Formula & Symmetry & System & Functional & Remark & Result & experiment \\
\hline
InAsS3 & Cmc21, no. 36 & - & GW (G₀W₀@r²SCAN) & - & computed band gap 1.57 eV & - \\
MnZrO4 & I41md, no. 109 & - & r²SCAN & - & largest atomic moment 2.45 μB; magnetisation 0.00 T; lead of parallel spins over the best other order -8 meV per magnetic atom & - \\
Ra2BiIrO6 & Fm-3m, no. 225 & - & r²SCAN & - & absorption of a small sphere in water (400 to 700 nm) 4.9 μm²/μm³; absorption of a small sphere in water (700 to 1350 nm) 0.89 μm²/μm³ & - \\
Sc3Ir2Ag & Cmmm, no. 65 & - & GGA-PBEsol & - & computed band gap 0.00 eV & - \\
Sr2CaMoO6 & P21/c & Co on Mo's site & r²SCAN with HSE06 band edges & - & zero phonon line (hole capture at charge -2) 2.18 eV; relaxation energy (hole capture at charge -2) 0.68 eV; mean phonon energy (hole capture at charge -2) 57 meV; lower bound on the Huang Rhys factor (hole capture at charge -2) 11.8; classical barrier to nonradiative capture (hole capture at charge -2) 0.83 eV; emission peak if radiative (hole capture at charge -2) 1.50 eV & - \\
NaMgZn2F8 & C2/m, no. 12 & - & r²SCAN & - & computed whole band gap of the insulating spin 6.57 eV & - \\
bixbyite In2O3 & Ia-3, no. 206 & oxygen divacancy (Va_{O}–Va_{O}) & PBE0 & - & transition level above valence band (+4/+2) 1.91 eV & - \\
Rh2Pt3Cu2 & R3m, no. 160 & same cell size and shape as Co2Pt3Cu2 & GGA-PBEsol & - & computed band gap 0.00 eV & - \\
Ca5Cu2N4 & P4/ncc, no. 130 & - & r²SCAN & - & bulk modulus 72 GPa & - \\
GaAl3As4 & P-43m & As vacancy & DD-RSH-CAM & further charges may be stable & transition level above valence band (+3/+1) 0.44 eV; transition level below conduction band (+3/+1) 1.67 eV; transition level above valence band (+1/-1) 1.22 eV; transition level below conduction band (+1/-1) 0.89 eV & - \\
C15 PuPt2 & - & - & r²SCAN & - & volume 19.0 Å³/atom & volume = 18.53 Å³/atom (diffraction) \\
CsNaCoBr4 & P21/m, no. 11 & - & r²SCAN+U+rVV10 & - & mean spins with what they induce (Co) 3 μB & - \\
UFe2Si2 & I4/mmm, no. 139 & (001) in-plane biaxial strain of +2.25%, no out-of-plane cell relaxation & PBEsol+SOC & - & magnetic moment 0.10 μB/atom & - \\
CrIr3 & Pm-3m, no. 221 & - & MACE-MPA-0 (machine-learned potential) & - & lowest optical phonon at the zone centre (negative if imaginary) 115.7 cm⁻¹ & - \\
Zr4Al11Ge & Pmmm, no. 47 & - & r²SCAN & - & reflectance (450 nm) 54 %; reflectance (550 nm) 58 %; reflectance (633 nm) 58 %; reflectance (650 nm) 57 % & - \\
Cu2SiS3 & Fdd2, no. 43 & - & r²SCAN & - & elastic constant (C44) 50.8 GPa; elastic constant (C55) 53.0 GPa; elastic constant (C66) 24.9 GPa & - \\
NbZn2 & I4/mmm, no. 139 & - & HSE & - & lowest optical phonon at the zone centre (negative if imaginary) 153.8 cm⁻¹ & - \\
TlWH2Cl8 & P-1, no. 2 & - & r²SCAN+U+rVV10 & - & nearest neighbours (H–Cl) 1.31 Å; nearest neighbours (W–Cl) 2.29 Å; nearest neighbours (Tl–Cl) 3.43 Å & - \\
MnGaF5·2H2O & Imma, no. 74 & - & r²SCAN+U & - & elastic constant (C11) 149 GPa; elastic constant (C12) 58.7 GPa; elastic constant (C13) 44.7 GPa; elastic constant (C22) 86.1 GPa; elastic constant (C23) 39.1 GPa; elastic constant (C33) 73.3 GPa & - \\
B4PAs2Sb & Pmm2 & +1% biaxial strain in the (100) plane & r²SCAN & - & lowest optical phonon at the zone centre (negative if imaginary) 125.1 cm⁻¹; mean lattice thermal conductivity at 300 K 195.0 W/(m K); mean lattice thermal conductivity at 300 K with a single isotope of each element 230.3 W/(m K) & - \\
Zr2PdNi3In2 & P-4m2, no. 115 & Ti at the Zr position (Ti_{Zr}), sublattice concentration 1/8 & r²SCAN & - & lattice constant a 4.462 Å; lattice constant c 6.382 Å; mean distance from the doped site to its 14 nearest neighbours 2.864 Å; change in volume per atom -1.056 % & - \\
Y2Rh5B4 & Fmmm, no. 69 & - & r²SCAN & - & unscreened plasma energy of free electrons 3.02 eV; least unscreened plasma energy over polarisations 2.48 eV; lowest plasmon 13.53 eV; plasmonic quality −ε1/ε2 at 633 nm 0.05; sunlight absorbed by an opaque piece 46 %; daylight through a 10 nm film 25 % & - \\
La4CoCu3 & Pmm2, no. 25 & - & r²SCAN & - & log moment slope with log volume 1.95; hydrostatic bulk modulus 47.6 GPa & - \\
GaxCu1−xN (x = 0.875) & P63mc, no. 186 & substitutionally disordered alloy & r²SCAN & - & formation energy -0.40 eV/atom & - \\